In experiments on VBO3 (R-3c), the volume is 8.64 Å³/atom (diffraction). When calcite-type VBO3 is calculated with r2SCAN+U, the V/N is 9 Å3/atom.
When C28H38Br2Cu2N2P2PtS2 (P-1) is calculated with r2SCAN+rVV10, the stiffness coefficient c24 is -2.6 GPa, the stiffness coefficient c25 is -2.9 GPa, the stiffness coefficient c26 is 4.6 GPa, the stiffness coefficient c34 is -0.1 GPa, the stiffness coefficient c35 is -0.6 GPa and the stiffness coefficient c36 is 1.5 GPa.
We ran HSE06 on the potassium nickel protactinium sulfide KNiPaS4 (P-1) and found that its calculated E_gap is 2.1 eV.
We ran PBEsol on the iron ruthenium boride FeRu5B12 (P-62m) (remark: the magnetic order is undecided) and found that its maximum on-site magnetic moment is 0.24 μ_B, its μ_0M is 0.02 T, its Fermi-level spin polarization magnitude is 8 % and its energy of the lowest non-ferromagnetic order relative to the ferromagnetic state is 0.0 meV per magnetic atom.